Calculated properties

As measured, MgSe (Fm-3m) has a density of 4.2 g/cm³ (rock salt). As measured, MgSe (zinc blende, F-43m) has a band gap of 4.05 eV (300 K). HSE06+D3 gives NaCl-type magnesium selenide a calculated direct band gap of 3.94 eV, a calculated band gap with SOC of 2.61 eV, a density of 4.42 g cm⁻³ and a formation energy ΔE_cp relative to the most competing phases of -723 meV atom⁻¹.
GW (G0W0 from r2SCAN) predicts that Ba₂ScGaO₅ (Imma) has a calculated direct band gap of 4.92 eV, a QP renormalization factor Z_VBM of 0.76, a QP weight at the CBM of 0.84, a calculated band gap with SOC of 4.92 eV and a calculated min. direct gap (incl. SOC) of 4.92 eV.
Experiment gives InP (F-43m) a band gap of 1.35 eV (cubic (-43m)), a band gap of 1.35 eV (300 K) and a density of 4.8 g/cm³ (given as specific gravity). B3LYP predicts that zinc-blende indium phosphide has a calculated direct band gap of 1.28 eV, a calculated band gap with SOC of 1.24 eV, a density of 4.52 g cm⁻³ and a formation energy ΔE_cp relative to the most competing phases of -338 meV atom⁻¹.
HSE gives Ca₂InTaO₆ (C2/m) a calculated direct band gap of 5.42 eV, a calculated band gap with SOC of 5.37 eV and a calculated min. direct gap (incl. SOC) of 5.41 eV.
HSE predicts that AgCrGeS3 (Cmcm) has a calculated direct band gap of 1.80 eV.
HSE predicts that Ra₂(NO₃)(OH)₃ (P6̄2m) has a calculated direct band gap of 4.32 eV, a calculated band gap with SOC of 4.15 eV and a calculated min. direct gap (incl. SOC) of 4.15 eV.
HSE predicts that CdIn₂GeN₄ (I4̄2m) has a calculated direct band gap of 1.19 eV, a calculated band gap with SOC of 1.19 eV, a density of 6.87 g cm⁻³ and a formation energy ΔE_cp relative to the most competing phases of 82 meV atom⁻¹.
HSE predicts that KNb3O8 (P21/c) has a calculated direct band gap of 4.55 eV.
HSE predicts that RbCaTiBr₆ (C2/c) has a calculated direct band gap of 2.68 eV.
HSE predicts that BaSr₃Bi₂O (I4mm) has a calculated direct band gap of 1.25 eV, a calculated band gap with SOC of 0.67 eV and a calculated min. direct gap (incl. SOC) of 0.67 eV.
HSE predicts that Rb3KMg2Cl8 (P-3m1) has a calculated direct band gap of 6.23 eV and a calculated band gap with SOC of 6.19 eV.
GW (G0W0 from r2SCAN) predicts that iron aluminate (FeAl₂O₄) (I4₁/amd) has a calculated direct band gap of 3.60 eV, a calculated band gap with SOC of 3.35 eV, a QP renormalization factor Z_VBM of 0.71 and a QP weight at the CBM of 0.84.
HSE predicts that BiS (Pnma) has a calculated direct band gap of 0.90 eV, a calculated band gap with SOC of 0.22 eV and a calculated min. direct gap (incl. SOC) of 0.36 eV.
r²SCAN predicts that NaScAs₂O₇ (C2) has a calculated direct band gap of 4.66 eV.
r2SCANh predicts that Pb₂Ti₃O₈ (P2₁/m) has a calculated direct band gap of 3.63 eV, a calculated band gap with SOC of 3.71 eV, a density of 6.20 g cm⁻³ and a formation energy ΔE_cp relative to the most competing phases of 66 meV atom⁻¹.
Measurements on SrHfO3 (Pnma) find a band gap of 6.1 eV (film, spectroscopic ellipsometry). vdW-DF3-opt2 gives orthorhombic perovskite strontium hafnate (Pnma) a calculated direct band gap of 4.21 eV.
HSE gives Li4GdOsO6 (C2) a calculated direct band gap of 2.84 eV.
r²SCAN gives Cu₃Mo₂O₈(OH)₂ (P1̄) a calculated direct band gap of 1.28 eV.
HSE gives CeAgBr4 (P2/m) a calculated direct band gap of 3.60 eV.
r2SCAN+rVV10 predicts that antimony oxysulfide (Sb₂OS₂) (Pnma) has a calculated direct band gap of 1.67 eV.
HSE predicts that LaCuNb₂O₇Br (P4/mmm) has a calculated direct band gap of 1.82 eV.
HSE predicts that ZrNb₆Cl₁₈ (R3̄) has a calculated direct band gap of 1.32 eV and a calculated band gap with SOC of 1.25 eV.
HSE gives VTe2 (R3m) a calculated direct band gap of 1.08 eV.
HSE predicts that Ca₂AuP (R3m) has a calculated direct band gap of 1.05 eV, a calculated band gap with SOC of 0.53 eV and a calculated min. direct gap (incl. SOC) of 0.90 eV.